Compound & Symmetry & Case & Functional & Result & experiment \\
\hline
LiTbW$_2$O$_8$ (lithium terbium tungsten oxide) & C2 & - & r²SCAN, of the electrons alone, at long wavelengths & optical refractive index 1.966; birefringence Δn 0.015 & - \\
ZrTi$_2$H$_4$ (zirconium titanium hydride) & Fd-3m & - & r2SCAN meta-GGA & theoretical energy gap 0.00 eV & - \\
La$_3$Ni$_4$I (lanthanum nickel iodide) & P-6m2 & - & r²SCAN+rVV10, with faces that a learned potential relaxed and DFT didn't & formation energy of a 5 nm nanoparticle from MLIP-relaxed slabs (no DFT relaxation) -0.394 eV/atom & - \\
double perovskite Cs$_2$AgAuCl$_6$ & I4/mmm & - & optB86b-vdW & V/N 28.9 Å3/atom & volume 29.98 Å³/atom (diffraction) \\
CsAsF4 & Cc & - & r2SCAN meta-GGA & E$_f$ -2.57 eV/atom & - \\
BaGeTeO$_6$ & P312 & - & HSE06 hybrid DFT & theoretical smallest direct gap 5.29 eV; D$_{calc}$ 5.47 g cm⁻³; energy relative to competing phases -61 meV per atom & - \\
Cs$_3$AgFeO$_4$ (cesium silver iron oxide) & C2/c & - & r2SCAN meta-GGA & theoretical smallest direct gap 0.93 eV & - \\
Ba$_{10}$V$_6$O$_{25}$ (barium vanadium oxide) & P-6 & - & r2SCAN meta-GGA & V/N 18.3 Å3/atom & - \\
Ca$_3$SnI$_8$ (calcium tin iodide) & P3m1 & +1% isotropic strain within the (0001) plane & DFT-LDA & electron effective mass 0.37 m_e & - \\
MgCdTe2 & I-42d & - & HSE06 hybrid DFT & theoretical energy gap 2.39 eV & - \\
HfTiN$_2$ (hafnium titanium nitride) & R3m & - & DFT (PBEsol) & V/N 13.1 Å3/atom & - \\
3R-copper indium oxide & - & - & DFT (PBEsol) & lowest optical-branch frequency at the BZ center (negative for an imaginary mode) 122.5 1/cm; phonon thermal conductivity perpendicular to the c-axis at 300 K 22.65 W m⁻¹ K⁻¹ & - \\
TlCu$_7$Se$_4$ (thallium copper selenide) & Cm & - & HSE06 hybrid DFT & theoretical smallest direct gap 0.76 eV & - \\
indium trifluoride & R-3c & - & HSE06 hybrid DFT & theoretical smallest direct gap 6.32 eV; D$_{calc}$ 4.33 g cm⁻³; energy relative to competing phases -892 meV per atom & band gap 8.2 eV, density 4.39 g/cm³ (hexagonal, 298 K) \\
Na-Sn-Bi compound Na$_2$SnBi & P4/mmm & wavelength: 633, thickness: 10 & PBEsol, from the optical spectrum & free-carrier plasma frequency ω$_p$ 7.22 eV & - \\
antimony sulphoiodide & C2/m & gap: own, wavelength: 589, thickness: 500 & r²SCAN+D4 & theoretical absorption onset offset E$_{onset}$ − E$_g$ 0.10 eV; theoretical E$_P$ at the smallest direct gap 1.18 eV; difference in optical absorption threshold between polarizations 0.22 eV; linear absorption coefficient at a wavelength of 589 nm 5.35 per μm; photovoltaic efficiency limit for an absorber thickness of 500 nm 24.4 %; RI at 589 nm 3.83 & SbSI (phase not stated): refractive index 2.7 (least principal value) \\
InAl$_2$AsBi$_2$(010) surface & Cm & 4.5 Å thick film & DFT (PBEsol) & theoretical minimum direct band gap 1.336 eV & - \\
MnVO$_3$ (manganese vanadium oxide) & I4$_1$/amd & - & r²SCAN+U & net spin moment 1.20 μ_B/atom & - \\
HgZnS2 & P3m1 & - & PET-OMAD-S (machine-learned potential) & E$_f$ -0.47 eV/atom & - \\
wurtzite BeO & P63mc & at 5 GPa & GW (G₀W₀@PBE) & theoretical minimum direct band gap 10.66 eV & BeO (wurtzite, P63mc) at ambient pressure: band gap 10.6 eV \\
Ti2Pt2GeSi & P-4m2 & +6.75% shear strain between [001] and [110] & DFT (PBEsol) & mean distance to the closest neighbouring atom 2.508 Å; shortest Ti–neighbor distance in the first coordination shell 2.500 Å; maximum first-shell Ti–neighbour separation r$_{max}$ 2.607 Å & - \\
Cs$_2$CdGeS$_4$ & C2 & - & DFT (PBE) & E$_f$ -0.89 eV/atom & - \\
AlB2-type yttrium diboride & P6/mmm & - & r2SCAN meta-GGA & ρ$_{ph}$(300 K) in the ab plane 14.16 micro-ohm cm; ρ$_c$ (phonon-limited, 300 K) 15.65 micro-ohm cm; total EPC strength λ 0.413; electronic mean free path ℓ at 300 K 9.730 nm & resistivity 39 μΩ cm (AlB2 type, single crystal, in the basal plane), resistivity 39 μΩ cm (298 K) \\
Y-Ga compound YGa$_3$ & P6$_3$/mmc & (0001) surface plane, 6.8 Å thick film & DFT (PBEsol) & surface energy γ 1.08 J/m2 & - \\